Calculated properties

Compound & Symmetry & System & Functional & Volume [Å³/atom] & experiment \\
\hline
CaPtSi3 & I4mm & - & DFT (r2SCAN) & 17.6 & - \\
RbFeSe2 & I-42d & - & r2SCAN+rVV10 & 29.4 & - \\
β-tin & - & - & GFN1-xTB (tight binding) & 22.3 & volume = 27.06 Å³/atom (298 K, diffraction) \\
HfTiZn & I4mm & - & DFT (r2SCAN) & 17.8 & - \\
TaNbNF7 & Ima2 & - & r2SCAN+rVV10 & 14.2 & - \\
alpha-NaFeO2-type potassium bismuth sulfide & - & - & hybrid DFT (HSE06) & 27.2 & volume = 27.18 Å³/atom (293 K, diffraction) \\
CeCo2B6 & Immm & - & DFT (PBE) & 9.0 & - \\
A15 V3Ge & Pm-3n & - & DFT (PBEsol) & 13.0 & volume = 13.48 Å³/atom (diffraction) \\
InSbSe3 & R3m & (0001) biaxial strain, ε = +0.75% & PBEsol+D3 & 25.3 & - \\
LiHfON & P4/mmm & - & hybrid DFT (HSE06) & 10.2 & - \\
BeZnS2 & P-4m2 & under uniaxial strain of +1% in the [100] direction & DFT (PBE) & 17.3 & - \\
CSi2 & P3m1 & - & DFT (PBE) & 12.9 & - \\
PtRhCu6 & P-6m2 & - & DFT (PBE) & 12.8 & - \\
Be2UO5 & R-3m & - & r2SCAN+rVV10 & 11.3 & - \\
Cs2PtC2 & P-3m1 & - & DFT (r2SCAN) & 29.2 & volume = 28.71 Å³/atom (diffraction) \\
nickeline (NiAs) & P63/mmc & - & CHGNet 0.3.0 (machine-learned potential) & 14.4 & volume = 14.07 Å³/atom (diffraction) \\